Calculations on Br6NpSrTl (space group P-31c, #163) with r2SCAN+rVV10 shifted to the HSE06 gap yield an onset of direct absorption at 1 per μm of 4.67 eV, a calculated onset above band gap of 0.90 eV, an onset of direct absorption at 10 per μm of 4.93 eV, a direct absorption at 589 nm of 0.00 per μm and an efficiency of an ideal solar cell 0.5 μm thick by direct absorption of 0.0 %. With r2SCAN+U+rVV10, we obtain for Br6CrTl3 (space group P2_1/c, #14) an electron density of states mass of 1.4 m_e, an effective density of conduction states at 300 K of 4e+19 per cm³, a distance to the next conduction band of its spin of 0.00 eV, a distance to the conduction bottom of the other spin of 1.33 eV, a hole mass of 0.98 m_e and a hole density of states mass of 1.4 m_e. With a hybrid's calculation of manganese's light (HSE06 ΔSCF on r2SCAN+U's structure, scaled to measurement), we obtain for orthorhombic CaO3Zr an energy of Mn²⁺'s emission of 1.882 eV. Calculations on CN4Ta4Ti (space group P3m1, #156) with r2SCAN yield an energy of formation of -1.17 eV per atom. Calculations on ClSbSr2 (space group R-3m, #166) with HSE06 yield an energy of formation of -1.69 eV per atom. With r2SCAN, we obtain for Mo3Pu2Si4 (space group P2_1/c, #14) a resistivity times mean free path along worst axis of 38.1 ×10⁻¹⁶ Ω m² and a spin polarisation of current of -19 %. Calculations on LaMg2Y (space group Fm-3m, #225) with r2SCAN yield a plasma frequency of 3.17 eV, a rms Fermi velocity of 3.12 ×10⁵ m/s and a resistivity times mean free path of 15.9 ×10⁻¹⁶ Ω m². Calculations on AgAl7Ba2 (space group P-4m2, #115) with r2SCAN yield a net moment of 0.00 μB per atom.